Simulation summary

1. monoclinic Cs₂Cu₃VF₁₂ (C2/m): HSE sizes of the largest moments within atomic spheres (Cu) 0.82 μB, sizes of the largest moments within atomic spheres (V) 0.79 μB
2. monoclinic Sc₂MgSn₃ (C2/c): r²SCAN states at Fermi level with spin-orbit coupling 0.44 per eV per atom
3. SrCdBiF (P4/nmm): r²SCAN+rVV10 nearest neighbours (Sr–F) 2.55 Å, nearest neighbours (Cd–Bi) 2.98 Å
4. rhombohedral KZn₄P₃ (R3̄m), P_Zn, on the 6c site with fractional coordinates (0, 0, 0.41): r²SCAN with HSE06 band edges (remark: further charges may be stable) transition level above valence band (+3/+1) 0.17 eV, transition level below conduction band (+3/+1) 1.03 eV
5. orthorhombic BaAu₂SiS₄ (I222), 600 K: r²SCAN+rVV10 lattice thermal conductivity (a) 1.3 W/(m K), lattice thermal conductivity (b) 0.39 W/(m K), lattice thermal conductivity (c) 0.70 W/(m K)
6. orthorhombic Sr₃Ag₂Sn₃ (Cmcm): r²SCAN elastic constant (C44) 24.2 GPa, elastic constant (C55) 32.0 GPa, elastic constant (C66) 27.0 GPa
7. hexagonal Sc₆PtAl₂ (P6̄2m): r²SCAN density of states within about 0.2 eV of the Fermi level 1.268 states/eV per atom
8. monoclinic Ce₆Ru₂Hg (C2/m): r²SCAN calculated band gap 0.00 eV
9. orthorhombic BaPdAg₂ (Cmcm): r²SCAN states at the Fermi level 0.33 per eV per atom
10. monoclinic Ca₂MnTaO₆ (P2₁/m), V_Ta⁰, pure-element reservoirs, 40-atom supercell: HSE (remark: doubtful: it includes the strain energy of another functional's geometry) formation energy 14.28 eV
11. rhombohedral ordered Ba₁.₅Sr₀.₅ZnWO₆ (R3m), V_O, 9b position, fractional coordinates 0.17, 0.83, 0.08, optimal growth conditions for forming the defect: r²SCAN with HSE06 band edges (remark: further charges may be stable) formation energy with Fermi level at valence band top (charge +2) -4.87 eV, formation energy with Fermi level at valence band top (charge +1) -1.22 eV, formation energy with Fermi level at valence band top (charge 0) 2.34 eV
12. hexagonal ordered W₀.₅Mo₀.₅TeSe (P6̄m2), 600 K: r²SCAN+rVV10 frequency below which heat is carried (50%) 63 cm-1, frequency below which heat is carried (90%) 102 cm-1
13. hexagonal NbFe₆Ge₆ (P6/mmm): r²SCAN volume 13.6 Å³ per atom; vs observed: volume 13.40 Å³/atom (diffraction)
14. tetragonal Zr₂PdZn₂ (P4/mbm): r²SCAN interband ε2 (3 eV) 13, interband ε2 (5 eV) 6.2
15. monoclinic HfO2 (P21/c), Ca on Hf's site next to Ca on Hf's site: r²SCAN lowest energy found relative to the nearest pair (charge -4, 4.54 Å apart) -0.24 eV
16. orthorhombic LiGaO₂ (lithium gallate) (Pna2₁), (110) face, terminated by LiO over Li, from the bulk band edges: HSE surface electron affinity 2.92 eV
17. hexagonal RbCuS (P6₃/mmc): HSE lowest optical phonon at the zone centre (negative if imaginary) 59.20 cm⁻¹
18. orthorhombic VFeCoIr (Pmmm): r²SCAN magnetic moment 0.69 μB per atom
19. hexagonal Sc₂HfB₆ (P6/mmm): r²SCAN calculated band gap 0.00 eV
20. a-Si₁₄.₆Al₁₂.₄Mg₁₀.₂B₇.₁O₂₉.₅N₂₆.₂: r²SCAN+rVV10 (remark: a learned potential made the glass) longitudinal speed of sound 8.33 km/s, transverse speed of sound 4.69 km/s
21. tetragonal TiW₂Al₂ (P4/mbm): HSE bulk modulus 199 GPa
22. monoclinic HfV₂PtS₈ (C2/m): r²SCAN lowest optical phonon at the zone centre (negative if imaginary) -124.5 cm⁻¹
23. MnCoGe (P-62m): r²SCAN electrons per atom (filled shells, Mn 3d) 5.7, band centre from the Fermi level (filled shells, Mn 3d) -2.45 eV, electrons per atom (filled shells, Co 3d) 8.0, band centre from the Fermi level (filled shells, Co 3d) -1.71 eV, electrons per atom (filled shells, Ge 4s) 1.5, band centre from the Fermi level (filled shells, Ge 4s) -9.45 eV
24. rock-salt YP (Fm-3m), electrons: r²SCAN + spin-orbit coupling (remark: The undoped crystal's own electrons and holes change the coefficient by 10 μV/K or more up to 10²⁰ per cm³ at 300 K, up to 10²⁰ at 600 K and up to 10²⁰ at 900 K, and the second set's often at heavier doping and lower temperature too. Those values hang on the overlap, and on giving electrons and holes the same relaxation time. r2SCAN can close a real gap. HSE06 gives these bands no gap) Seebeck coefficient at 300 K (doping 1e+18 per cm³) -6 μV/K, Seebeck coefficient at 300 K (doping 1e+19 per cm³) -6 μV/K, Seebeck coefficient at 300 K (doping 1e+20 per cm³) -8 μV/K, Seebeck coefficient at 300 K (doping 1e+21 per cm³) -18 μV/K
25. orthorhombic ZrNbP (Pnma): r²SCAN mean interband ε2 from 800 to 2500 nm 36
26. monoclinic BaPuCl₄ (C2/c): r²SCAN+U band centre from the valence band top (filled shells, Cl 3p) -4.94 eV
27. tetragonal Sr₃Ti₂O₅F₄ (I4/mmm): r²SCAN calculated least direct gap 2.71 eV
28. monoclinic Te₂O₅ (ditellurium pentoxide) (P2₁): DD-r²SCANH with spin-orbit coupling calculated band gap 4.14 eV
29. monoclinic AgS₂ (C2/m), 600 K: r²SCAN+rVV10 lattice thermal conductivity within one 100 nm grain (a) 0.85 W/(m K), lattice thermal conductivity within one 100 nm grain (b) 2.6 W/(m K), lattice thermal conductivity within one 100 nm grain (c) 0.53 W/(m K)
30. monoclinic SrCu₂Sn₂Bi₄ (P2₁/m): r²SCAN volume 28.6 Å³ per atom
31. Ni4B3 on β-Ga2O3(100): r²SCAN with HSE06 band edges (remark: this method failed its lab check) electron barrier 0.34 eV, hole barrier 3.84 eV
32. orthorhombic CsZnO (Immm): r²SCAN+rVV10 shifted to the HSE06 gap refractive index at long wavelengths 1.91, electronic permittivity 3.66, refractive index at 589 nm 1.96, birefringence at long wavelengths 0.102, birefringence at 589 nm 0.159, onset of direct absorption at 1 per μm 1.86 eV